Reported measurements

## KB6 (cubic, Pm-3m, Z = 1)
Experimental results
unit cell volume: 76 Å³

## FeMo2H4NO8 (Pnma, Z = 4, 293 K, diffraction)
Experimental results
unit cell volume: 736 Å³

## Na4Al3Si3BrO12 (P-43n, 46 atoms per cell, 293 K, diffraction)
Experimental results
unit cell volume: 712 Å³

## LuMnO3 (Pnma, Z = 4, 298 K, neutron powder diffraction)
Experimental results
unit cell volume: 220 Å³

## C6H7NBr2 (P21/c, Z = 4, 133 K, diffraction)
Experimental results
unit cell volume: 788 Å³

## CeAu2Si2 (ThCr2Si2 type, I4/mmm, Z = 2, X-ray powder diffraction)
Experimental results
unit cell volume: 192 Å³

## URhGe (orthorhombic TiNiSi type, Pnma, Z = 4, 300 K, Pnma setting, X-ray powder diffraction)
Experimental results
unit cell volume: 224 Å³

## TiAl3 (metastable L1_2, AuCu3 type, Pm-3m, Z = 1, made by mechanical alloying)
Experimental results
unit cell volume: 64 Å³

## Hg (A10, R-3m, 3 atoms per cell, hexagonal axes)
Experimental results
unit cell volume: 70 Å³

## Hf2Be17 (Nb2Be17 type, R-3m, hexagonal axes, Z = 3)
Experimental results
unit cell volume: 532 Å³

## GdCu5 (P6/mmm, Z = 1, diffraction)
Experimental results
unit cell volume: 90 Å³

## CaF2 (fcc, Fm-3m, 12 atoms per cell, 298 K)
Experimental results
unit cell volume: 163 Å³

## Ba3Er4O9 (R3, hexagonal axes, Z = 3, diffraction)
Experimental results
unit cell volume: 804 Å³

## RbCoC4O4 (C2/c, Z = 8, diffraction)
Experimental results
unit cell volume: 1530 Å³

## Cs2U3Te2O14 (P-1, Z = 1, diffraction)
Experimental results
unit cell volume: 400 Å³

## TaN (P-6m2, Z = 1, powder XRD refinement)
Experimental results
unit cell volume: 21 Å³

## Sm3GaN (Pm-3m, 5 atoms per cell, X-ray powder diffraction)
Experimental results
unit cell volume: 114 Å³

## AgPO3 (P21/c, Z = 4, diffraction)
Experimental results
unit cell volume: 262 Å³

## UO2F2 (R-3m, hexagonal axes, 15 atoms per cell, diffraction)
Experimental results
unit cell volume: 240 Å³

## YOF (tetragonal, P4/nmm, 6 atoms per cell, single crystal)
Experimental results
unit cell volume: 83 Å³

## Zn(H2O)6TiF6 (J6_1 type, R-3, hexagonal axes, Z = 3)
Experimental results
unit cell volume: 785 Å³

## TlYbS2 (hexagonal beta-RbScO2 type, P63/mmc, 8 atoms per cell, single crystal, 273 K, single-crystal X-ray diffraction)
Experimental results
unit cell volume: 206 Å³

## BaYMn2O5 (P4/nmm, Z = 2, powder, X-ray diffraction)
Experimental results
unit cell volume: 236 Å³

## CH (P21/c, 24 atoms per cell, 120 K, diffraction)
Experimental results
unit cell volume: 199 Å³

## Fe2TiAl (Fm-3m, 16 atoms per cell, X-ray diffraction)
Experimental results
unit cell volume: 203 Å³

## Bi2TeSe2 (alloy, R-3m, hexagonal axes, Z = 3, powder XRD)
Experimental results
unit cell volume: 455 Å³

## PuWC2 (Pnma, 16 atoms per cell)
Experimental results
unit cell volume: 198 Å³

## Cu3Sb (cubic, CaF2-related, Fm-3m, Z = 4)
Experimental results
unit cell volume: 216 Å³

## Pr2SiTeO4 (Pbcm, Z = 4, diffraction)
Experimental results
unit cell volume: 516 Å³

## TmH2ClO2 (P21/m, 12 atoms per cell, 140 K, diffraction)
Experimental results
unit cell volume: 141 Å³

## Ga3Tb (α, Ni3Sn type, P63/mmc, 8 atoms per cell)
Experimental results
unit cell volume: 154 Å³

## Nb2AlC (P63/mmc, Z = 2, polycrystal, aluminium-poor samples)
Experimental results
unit cell volume: 116 Å³